Calculated properties

compound, symmetry, system, functional, remark, result, experimental value
C28H30MnN6O8S2, P-1, -, r2SCAN+rVV10, -, E_form -0.26 eV per atom, -
AgGa9In2, P4/mmm, -, r²SCAN, -, unscreened plasma frequency 8.10 eV; r.m.s. Fermi speed 11.2 ×10⁵ m/s; product of resistivity and mean free path 8.77 ×10⁻¹⁶ Ω m²; minimum unscreened plasma frequency 6.79 eV; largest principal value of ωp 8.68 eV; resistivity × MFP along the best axis 7.82 ×10⁻¹⁶ Ω m², -
La8Mg, I4/mmm, -, r²SCAN, "metallic, and in good metals electrons carry most of the heat", "Pugh's ratio B/G 2.22; longitudinal speed of sound 2.61 km/s; transverse speed of sound 1.39 km/s; mean acoustic wave velocity 1.55 km/s; T_Debye 140 K; κL,min 0.28 W m-1 K-1", -
delafossite silver aluminate, R-3m, -, MACE-MPA-0 (machine-learned potential), -, volume per atom 11.5 Å³/atom, AgAlO2 (P63/mmc): volume 11.09 Å³/atom (diffraction)
Rb2TlCaBr5, P4/mmm, -, r2SCAN+rVV10, -, energy separation between the two highest valence bands 0.34 eV, -
NbS2Sn, P63/mmc, -, r²SCAN, -, EFG Vzz (S) 1.80 ×10²¹ V/m²; EFG asymmetry parameter η at the S site 0.00; absolute value of eQV_zz/h at the sulfur nucleus 3.03 MHz; highest pure quadrupole resonance frequency of sulfur 1.51 MHz, -
AcSbTe4Tl2, P2/m, -, r2SCAN+rVV10, -, E above hull 56 meV atom⁻¹; atomization energy per atom 3.42 eV per atom; density 7.15 g/cc; formation energy E_f calculated with spin–orbit coupling (SOC) -0.711 eV per atom, -
InSn2, I4/mmm, -, r²SCAN, -, indium 5s density of states at the Fermi energy per eV per indium atom 0.12; indium 5p density of states at the Fermi energy per eV per indium atom 0.26; tin 5s density of states at the Fermi energy per eV per tin atom 0.084; tin 5p density of states at the Fermi energy per eV per tin atom 0.40, -
Ti3C2O, C2/m, -, r²SCAN, -, superconducting gap Δ 0.083 meV; superconducting London penetration depth 50 nm; ξ 850 nm; Sommerfeld constant γ including the electron-phonon factor (1 + λ) 7.3 mJ/(K² mol of formula units); density of states at the Fermi level for both spins 0.38 per eV per atom; Drude plasma frequency 4.6 eV, -
high-temperature clinoenstatite (magnesium metasilicate), -, "(110)-oriented surface, top layer O, then Mg, from the bulk band edges", r²SCAN, -, surface electron affinity χ 2.43 eV, -
C12H8CuN6O7, C2/c, -, r2SCAN+rVV10, -, electron density-of-states effective mass 14 m_e; effective density of states for electrons at T = 300 K 1.4e+21 cm^-3; energy separation to the next conduction band of the same spin 0.00 eV; E_CBM(opposite spin) − E_CBM 0.61 eV; hole density-of-states effective mass 14 m_e; 300 K effective density of valence-band states NV 1.3e+21 cm^-3, -
B2FeV, Amm2, at 10 GPa, r²SCAN, -, density of states within about 0.2 eV of the Fermi energy 0.428 states/eV per atom; ⟨vF⟩ 3.391 10⁵ m/s; spin polarization P close to the Fermi level -4.21 %; largest local magnetic moment (spin contribution) 1.965 Bohr magnetons, -
monoclinic CaO5Si2, -, -, HSE06+D3, -, E_form -3.09 eV per atom, CaO5Si2 (P-1): formation enthalpy -2483 kJ/mol (by high-temperature oxide melt calorimetry)
neodymium iodate, P21/c, "chlorine-on-oxygen substitution, site 4e at 0.33 0.59 0.88, in equilibrium with the phases into which the crystal would decompose", r2SCAN with HSE06 band edges, further charges may be stable, formation energy at the VBM for charge state +1 0.06 eV; formation energy at the VBM for charge state 0 2.69 eV; formation energy at the VBM for charge state -1 5.15 eV, -
Rb6IF12, R-3, -, r²SCAN, -, volume per atom 24.7 Å³/atom, -
Sr4CoMn2O9, P1, -, r2SCAN+U, -, ∂Eg/∂p 8.1 meV/GPa; calculated hydrostatic deformation potential of the gap (dE_g/dlnV) -0.95 eV; calculated logarithmic volume derivative of the minimum direct bandgap -1.24 eV; log-log slope of magnetic moment versus volume 0.23; modulus of hydrostatic compression 118 GPa, -
orthorhombic perovskite SrRuO3 (010) covered by tetragonal LaOF (001), -, -, r2SCAN+rVV10, this method missed its lab check, film electronic permittivity (out-of-plane) 3.15, -
strontium tantalum oxynitride, Cc, -, r2SCANh, -, volume per atom 13.1 Å³/atom, -
cobalt diphosphide, P21/c, "carbon-on-phosphorus substitution, site 4e at 0.16 0.13 0.82, in the growth that favours it most", r2SCAN with HSE06 band edges, further charges may be stable, energy of defect formation with the Fermi level at the gap centre 3.02 eV, -
KCrUO6(NO3), P21/c, -, r²SCAN, -, absolute value of eQV_zz/h at the nitrogen nucleus 0.316 MHz; highest pure quadrupole resonance frequency of nitrogen 0.254 MHz, -
Cu2GeHgSSe3, Cm, electrons in the conduction band, r2SCAN + spin-orbit coupling, "The undoped crystal's own electrons and holes change the coefficient by 10 μV/K or more up to 10¹⁸ per cm³ at 300 K, up to 10¹⁹ at 600 K and up to 10¹⁹ at 900 K, and the second set's often at heavier doping and lower temperature too. Those values hang on the gap, and on giving electrons and holes the same relaxation time. r2SCAN usually makes a gap too narrow. HSE06 gives these bands a gap of 0.58 eV", maximum PF/τ at 300 K 3.5 ×10¹⁰ W/(m K² s); maximum PF/τ at 600 K 12 ×10¹⁰ W/(m K² s); maximum PF/τ at 900 K 23 ×10¹⁰ W/(m K² s), -
Cs2WBr2Cl4, I4/mmm, -, r2SCAN+U+rVV10, -, EFG Vzz (Cs) 3.17 ×10²¹ V/m²; EFG asymmetry parameter η at the Cs site 0.00; absolute value of eQV_zz/h at the cesium nucleus 0.263 MHz; highest pure quadrupole resonance frequency of cesium 0.056 MHz; EFG Vzz (W) -22.8 ×10²¹ V/m²; EFG asymmetry parameter η at the W site 0.00, -
NbCoGa, P-62m, -, r²SCAN, -, EFG Vzz (Nb) -7.09 ×10²¹ V/m²; EFG asymmetry parameter η at the Nb site 0.90; absolute value of eQV_zz/h at the niobium nucleus 54.9 MHz; highest pure quadrupole resonance frequency of niobium 8.52 MHz; EFG Vzz (Ga) 5.73 ×10²¹ V/m²; EFG asymmetry parameter η at the Ga site 0.26, -
Fe2ScTa, P4/mmm, -, r²SCAN, -, reflection dip wavelength λ_dip 550 nm; reflectance R(λ_dip) 49 %, -